Simulation summary

WO2IBr (Cc)
functional: r2SCAN+rVV10
computed band gap: 0.58 eV

Tl6Si2O7 (P-3)
functional: DD-r2SCANH with spin-orbit coupling
computed band gap: 2.48 eV

MgO2 (Pa-3), +1.5% uniaxial strain along [001]
functional: DD-r2SCANH
computed band gap: 8.90 eV
measured: MgO2 (Pa-3): optical gap = 4.41 eV (nanostructure, UV-Vis absorption)

ordered MgS0.5Se0.5 (P-4m2, tetragonal)
functional: DD-PBE0
computed band gap: 4.36 eV

AgGa2AsSe2 (I-4m2, tetragonal)
functional: HSE06
computed band gap: 0.92 eV

N (R-3c)
functional: GW (G0W0@r2SCAN)
computed band gap: 13.58 eV
measured: N2 (Pa-3): optical gap = 8.5 eV (film, 6 K, VUV absorption)

CdMoN2 (P63mc, hexagonal)
functional: SCAN
computed band gap: 0.00 eV

Ca3Nd2Ge4 (P21/c, monoclinic)
functional: HSE06
remark: 4f levels left out
computed band gap: 0.34 eV

Ti2MoAl (Fm-3m, cubic)
functional: PBEsol
computed band gap: 0.00 eV

Ca3Ga2P4 (C2/c)
functional: HSE06
computed band gap: 1.68 eV

(11-20)-oriented CoNi2Cu surface (R-3m, rhombohedral), 6.2 Å thick layer
functional: r2SCAN
computed band gap: 0.00 eV

YGeRuO6 (P-31c, trigonal)
functional: HSE06
computed band gap: 2.50 eV

PbBiO2Cl (Cmcm)
functional: HSE06
computed band gap: 3.16 eV
measured: optical gap = 2.45 eV (at an unstated temperature, by diffuse reflectance, on a powder)

PdCu6Au12 (R-3, rhombohedral)
functional: r2SCAN
computed band gap: 0.00 eV

(110)-oriented ZrPdAg surface (I4mm, tetragonal), 7.4 Å thick layer
functional: mBEEF
computed band gap: 0.00 eV

ZnInCd3 (Cm, monoclinic)
functional: OFR2
computed band gap: 0.00 eV